Simulation summary

Within LAK, Ag2Mg3Sr [P6/mmm] (remark: doubtful: it includes the strain energy of another functional's geometry) is found to have a formation energy from the elements of -0.13 eV per atom.
In the lab, AlCe3 (P63/mmc) shows a formation enthalpy of -108 kJ/mol (powder, 300 K, direct isoperibol calorimetry). Within optB86b-vdW, hexagonal AlCe3 is found to have a formation energy from the elements of -0.13 eV per atom.
Within HSE06 + SOC, BrCuTe2 [P21/c] is found to have a σ/τ in the direction of maximum conductivity at zero doping and T = 600 K of 5.7e-05 ×10¹⁸ per Ω m s, a σ/τ in the direction of maximum conductivity at zero doping and T = 900 K of 0.0056 ×10¹⁸ per Ω m s, an undoped σ/τ along the second-best conducting axis at 600 K of 5e-05 ×10¹⁸ per Ω m s, an undoped σ/τ along the second-best conducting axis at 900 K of 0.0054 ×10¹⁸ per Ω m s, a smallest eigenvalue of the σ/τ tensor at zero doping and 600 K of 2e-05 ×10¹⁸ per Ω m s and a smallest eigenvalue of the σ/τ tensor at zero doping and 900 K of 0.0021 ×10¹⁸ per Ω m s.
The (100) surface plane of CaS2Zn [Pna21] was studied in r2SCAN, where its surface formation energy equals 0.40 J/m^2.